{"compound": "rutile MgF2", "space_group": "P42/mnm, tetragonal", "system": "at p = 3 GPa", "method": "PET-OMAD-S (machine-learned potential)", "remark": "without LO-TO splitting", "highest phonon wavenumber at q = 0 (without LO–TO splitting) [cm^-1]": 522, "experiment": "MgF2 (rutile, P42/mnm) at ambient pressure: highest zone-centre phonon 511.2 cm⁻¹ (single crystal, 300 K, Raman spectroscopy)"}
{"compound": "HfTiN2", "space_group": "P4/nmm, tetragonal", "method": "PET-MAD-S 1.6 (machine-learned potential)", "remark": "without LO-TO splitting", "highest phonon wavenumber at q = 0 (without LO–TO splitting) [cm^-1]": 599}
{"compound": "CaC2", "space_group": "I4/mmm", "system": "at 10 GPa", "method": "GGA-PBEsol", "remark": "without LO-TO splitting", "highest phonon wavenumber at q = 0 (without LO–TO splitting) [cm^-1]": 1886, "experiment": "CaC2 (I4/mmm) at ambient pressure: highest zone-centre phonon 1858 cm⁻¹ (Raman)"}
{"compound": "W2Ge3", "space_group": "I4/mmm", "method": "GGA-PBEsol", "remark": "without LO-TO splitting", "highest phonon wavenumber at q = 0 (without LO–TO splitting) [cm^-1]": 230}
{"compound": "rock-salt KF", "system": "at p = 6 GPa", "method": "GGA-PBEsol", "remark": "without LO-TO splitting", "highest phonon wavenumber at q = 0 (without LO–TO splitting) [cm^-1]": 246, "experiment": "KF (Fm-3m) at ambient pressure: highest zone-centre phonon 185.8 cm⁻¹"}
{"compound": "hcp Ti", "system": "-3.6% equibiaxial strain in (0001)", "method": "GGA-PBEsol", "remark": "without LO-TO splitting", "highest phonon wavenumber at q = 0 (without LO–TO splitting) [cm^-1]": 220}
{"compound": "SrMg2Si2", "space_group": "P-3m1", "method": "GGA-PBEsol", "remark": "without LO-TO splitting", "highest phonon wavenumber at q = 0 (without LO–TO splitting) [cm^-1]": 283}
{"compound": "alpha-LiAlO2", "system": "at p = 1.5 GPa", "method": "GGA-PBEsol", "remark": "without LO-TO splitting", "highest phonon wavenumber at q = 0 (without LO–TO splitting) [cm^-1]": 719}